Calculations on Pd7Ni2Te (C2/m) with PBEsol yield a volume of 14.5 Å³/atom. With r2SCAN, we obtain for AuNb8Ta7C16 (P-1) (no spin) a volume of 11.3 Å³/atom. With r2SCAN, we obtain for MgS (R3m) a volume of 22.7 Å³/atom. Measurements on MgS (Fm-3m) find a volume of 17.61 Å³/atom (diffraction). Calculations on PbNaRb2F6 (I4/m) with r2SCAN yield a volume of 17.7 Å³/atom. With r2SCAN, we obtain for Re2Mo3C4 (P63/mmc) a volume of 10.7 Å³/atom. Calculations on TiGe (Pnma) with LDA yield a volume of 15.2 Å³/atom. Calculations on Cu2Ta (Immm) with r2SCAN yield a volume of 13.7 Å³/atom. Calculations on Mg5Cd (P-62m) with PBEsol yield a volume of 21.6 Å³/atom. Calculations on SnSc2Sb (R-3m) with r2SCAN yield a volume of 25.5 Å³/atom. Calculations on Ce2Tl3LiSe6 (C2/m) with r²SCAN+rVV10 yield a volume of 28.5 Å³/atom. Calculations on BiAl2KO6 (R3) (at 8 GPa) with SevenNet-0 (machine-learned potential) yield a volume of 10.8 Å³/atom. With rev-vdW-DF2, we obtain for InCl3 (C2/m) a volume of 26.7 Å³/atom. Calculations on Ba2Ca2Sb2Se (I4/mmm) with SevenNet-0 (machine-learned potential) yield a volume of 37.5 Å³/atom. With r2SCAN, we obtain for La2AgGa10 (C2/m) a volume of 20.0 Å³/atom. Calculations on UPoO (P4/nmm) with r²SCAN+rVV10 yield a volume of 23.4 Å³/atom. With r2SCAN, we obtain for Sc2InS4 (Fd-3m) a volume of 22.6 Å³/atom. Calculations on C40 MoSi2 with PBEsol yield a volume of 13.2 Å³/atom. Experimentally, MoSi2 (I4/mmm) has a volume of 13.42 Å³/atom (diffraction). With PBEsol, we obtain for BaAuGe3 (I4mm) a volume of 22.1 Å³/atom. Calculations on CeSH (P63/mmc) with PET-OMat-S (machine-learned potential) yield a volume of 16.8 Å³/atom. Calculations on AgCoBaP (P4/nmm) with r2SCAN yield a volume of 21.8 Å³/atom. Calculations on TaOCl2Br (C2/m) with rVV10 yield a volume of 24.0 Å³/atom. Calculations on Zn2HgCdO4 (R3m) with r2SCAN yield a volume of 14.1 Å³/atom. With r²SCAN+U, we obtain for Dy2CuS2O14Te2 (P-1) a volume of 13.3 Å³/atom. In the lab, it shows a volume of 13.32 Å³/atom (100 K, diffraction). Calculations on Al2B6N5P3 (P3m1) (+2% uniaxial strain along [1-100]) with GFN1-xTB (tight binding) yield a volume of 9.8 Å³/atom. Calculations on V4Hf3N7 (C2/m) with HSE06 yield a volume of 10.1 Å³/atom. With r2SCAN, we obtain for MgKH3 (Pm-3m) a volume of 12.7 Å³/atom. In experiments on it, the volume is 13.04 Å³/atom (diffraction). With r²SCAN+rVV10, we obtain for Mg4Te3S (Pmn21) a volume of 30.3 Å³/atom. With PBEsol, we obtain for Pd3Sn (R-3m) a volume of 15.7 Å³/atom. As measured, Pd3Sn (Pm-3m) has a volume of 15.71 Å³/atom (diffraction). Calculations on MgSe (P42/mnm) with MACE-MPA-0+D3(BJ) (machine-learned potential) yield a volume of 27.1 Å³/atom. With rSCAN, we obtain for SrAs2Se2S2 (P1) a volume of 28.2 Å³/atom. With vdW-DF3-opt2, we obtain for Au3Ge (Pm-3m) a volume of 17.9 Å³/atom. With r2SCAN, we obtain for CaSc2Ni9 (R-3m) a volume of 13.3 Å³/atom.